DFT results

Calculations on TiZn (#123) with HSE06 hybrid DFT yield an electronic DOS in a window of about ±0.4 eV centered on the Fermi energy of 0.407 states/eV per atom, a spin polarization P close to the Fermi level of 9.95 % and a highest spin magnetic moment among all atomic sites of 0.873 μB.
Calculations on Ca2HfZrSb2P2 (P2/m) with HSE06 hybrid DFT yield an electronic DOS in a window of about ±0.4 eV centered on the Fermi energy of 0.117 states/eV per atom and an alloy formation enthalpy from the P2/m parent compounds Ca₂HfZrSb₄ and Ca₂HfZrP₄ of 116.5 meV per atom.
With r2SCAN meta-GGA, we obtain for the neutral V_Si defect in Ba₃Ge₂Si₂ (#71) (35-atom cell) an electronic DOS in a window of about ±0.4 eV centered on the Fermi energy of 0.413 states/eV per atom.
Calculations on Er₂B₃C₂ (#65) with HISS yield an electronic DOS in a window of about ±0.4 eV centered on the Fermi energy of 0.211 states/eV per atom, a spin polarization P close to the Fermi level of 6.07 % and a highest spin magnetic moment among all atomic sites of 3.009 μB.
Calculations on a neutral H interstitial in Au5Ag (Amm2) (36-atom cell) with DFT (PBEsol) yield an electronic DOS in a window of about ±0.4 eV centered on the Fermi energy of 0.290 states/eV per atom.
With HSE12, we obtain for ScAgCuIn (#216) an electronic DOS in a window of about ±0.4 eV centered on the Fermi energy of 0.267 states/eV per atom, a polycrystalline shear modulus in the Voigt-Reuss-Hill approximation of 39.00 GPa, a Hill Young's modulus EH of 103.0 GPa, an elastic modulus C11 of 117.3 GPa, an elastic modulus C12 of 84.84 GPa and an elastic modulus C44 of 69.13 GPa.
Calculations on NbCo6Al5 (Cmmm) with r2SCAN meta-GGA yield an electronic DOS in a window of about ±0.4 eV centered on the Fermi energy of 0.397 states/eV per atom, a spin polarization P close to the Fermi level of 48.05 % and a highest spin magnetic moment among all atomic sites of 0.628 μB.
With DFT (PBEsol), we obtain for NpGa₃ (#123) (+2.25% uniaxial strain along [110]) (remark: not the ground state) an electronic DOS in a window of about ±0.4 eV centered on the Fermi energy of 1.730 states/eV per atom, a highest spin magnetic moment among all atomic sites of 3.334 μB, a strain energy of 3.752 meV per atom and a σ_uniaxial (tensile > 0) of 2.919 GPa. Measurements on unstrained NpGa3 (Pm-3m) find an ordered moment of 1.56 μB (polycrystal, for Np, 237Np Mössbauer hyperfine field).
With r²SCAN+SOC, we obtain for ordered Sc₇Hf₀.₅Ti₀.₅ (#38) an electronic DOS in a window of about ±0.4 eV centered on the Fermi energy of 1.546 states/eV per atom.
With GAM, we obtain for a neutral C vacancy in Cr4AuGaC2 (P-6m2) (32-atom cell) an electronic DOS in a window of about ±0.4 eV centered on the Fermi energy of 0.882 states/eV per atom.
With r²SCAN+SOC, we obtain for Zr substituting for Sn in Ba2SnBiO6 (Fm-3m) (1 in 4) an electronic DOS in a window of about ±0.4 eV centered on the Fermi energy of 0.147 states/eV per atom.
With HSEsol, we obtain for ordered Hf₀.₅Zr₀.₅V₂ (#216) an electronic DOS in a window of about ±0.4 eV centered on the Fermi energy of 1.622 states/eV per atom.
Calculations on In₅Te₆ (#12) (-4.5% biaxial strain in the (010) plane, other dimensions held) with DFT (PBEsol) yield an electronic DOS in a window of about ±0.4 eV centered on the Fermi energy of 0.265 states/eV per atom, a strain energy of 39.81 meV per atom and a direction-averaged in-plane stress σip (positive for tension) of -5.434 GPa.
Calculations on the neutral Au_Ga defect in Sr₂Au₃Ga (#25) (24-atom cell) with DFT (PBEsol) yield an electronic DOS in a window of about ±0.4 eV centered on the Fermi energy of 0.493 states/eV per atom.
With r2SCAN meta-GGA, we obtain for RuSnPb₇ (#174) an electronic DOS in a window of about ±0.4 eV centered on the Fermi energy of 0.522 states/eV per atom, a polycrystalline shear modulus in the Voigt-Reuss-Hill approximation of 9.27 GPa, a Hill Young's modulus EH of 26.07 GPa, a VRH Poisson's ratio of 0.405, a polycrystalline P-wave velocity of 2.306 km s⁻¹ and a polycrystalline transverse sound velocity of 0.920 km s⁻¹.
Calculations on a neutral Si vacancy (site 1 of 5) in Ge10Si5C (P1) (32-atom cell) with GFN1-xTB (tight binding) yield an electronic DOS in a window of about ±0.4 eV centered on the Fermi energy of 0.219 states/eV per atom.
With r²SCAN+rVV10, we obtain for HfMn₂Ni₉ (#123) (+1.5% uniaxial strain along [100]) an electronic DOS in a window of about ±0.4 eV centered on the Fermi energy of 0.596 states/eV per atom, a spin polarization P close to the Fermi level of -26.66 % and a highest spin magnetic moment among all atomic sites of 3.703 μB.
Calculations on Ti₂CoNi (#38) with r2SCAN meta-GGA yield an electronic DOS in a window of about ±0.4 eV centered on the Fermi energy of 0.754 states/eV per atom.
With MS-PBEl, we obtain for the neutral Nb_Mo defect in Hf₂NbMo₃ (#166) (24-atom cell) an electronic DOS in a window of about ±0.4 eV centered on the Fermi energy of 0.783 states/eV per atom.
With DFT (PBEsol), we obtain for Cr6SnGe (P-6m2) (1 + 1 superlattice) an electronic DOS in a window of about ±0.4 eV centered on the Fermi energy of 1.231 states/eV per atom.
With r²SCAN+D3(BJ)-ATM+SOC, we obtain for Cu substituting for Pd (site 2 of 3) in Lu3Pd4 (R-3) (1 in 16) an electronic DOS in a window of about ±0.4 eV centered on the Fermi energy of 0.467 states/eV per atom.
With PBEsol+SOC, we obtain for NbRhPtZn (#22) an electronic DOS in a window of about ±0.4 eV centered on the Fermi energy of 0.495 states/eV per atom.
Calculations on Hf3Te2 (I4/mmm) with DFT-LDA yield an electronic DOS in a window of about ±0.4 eV centered on the Fermi energy of 0.630 states/eV per atom.
With r²SCAN+SOC, we obtain for WSnPt₂S₈ (#12) an electronic DOS in a window of about ±0.4 eV centered on the Fermi energy of 0.334 states/eV per atom.
Calculations on a neutral Rh vacancy (12-fold site) in Ti5MnRh6 (P2/m) (24-atom cell) with r2SCAN meta-GGA yield an electronic DOS in a window of about ±0.4 eV centered on the Fermi energy of 0.800 states/eV per atom, a spin polarization P close to the Fermi level of -9.28 %, a net spin magnetization integrated over the cell of 7.799 μB and a highest spin magnetic moment among all atomic sites of 4.118 μB.
With DFT (PBEsol), we obtain for LaYNiCu (Amm2) an electronic DOS in a window of about ±0.4 eV centered on the Fermi energy of 0.860 states/eV per atom.
With DFT (PBEsol), we obtain for Ti₃Al (#59) an electronic DOS in a window of about ±0.4 eV centered on the Fermi energy of 1.049 states/eV per atom.
Calculations on the neutral Nb_Zr defect (next to 6 N) in Zr₄NbCN₄ (#166) (30-atom cell) with r²SCAN+SOC yield an electronic DOS in a window of about ±0.4 eV centered on the Fermi energy of 0.272 states/eV per atom.
Calculations on Cu₂Al₉ (#14) (+2.25% shear strain between [010] and [100]) with GAM yield an electronic DOS in a window of about ±0.4 eV centered on the Fermi energy of 0.347 states/eV per atom.
Calculations on the neutral v_Ta defect (next to 5 Ge, 8 Ta and 2 V) in Ta₉VGe₆ (#38) (32-atom cell) with r2SCAN meta-GGA yield an electronic DOS in a window of about ±0.4 eV centered on the Fermi energy of 0.526 states/eV per atom.
With SCAN+rVV10, we obtain for the Sn_Pd defect (site 2 of 2) in TiAl3-type TaPd₃ (1 in 27) an electronic DOS in a window of about ±0.4 eV centered on the Fermi energy of 0.436 states/eV per atom.
Calculations on ordered Zr₀.₅Ti₀.₅ (#187) (3 + 3 superlattice) with HSE12 yield an electronic DOS in a window of about ±0.4 eV centered on the Fermi energy of 0.610 states/eV per atom.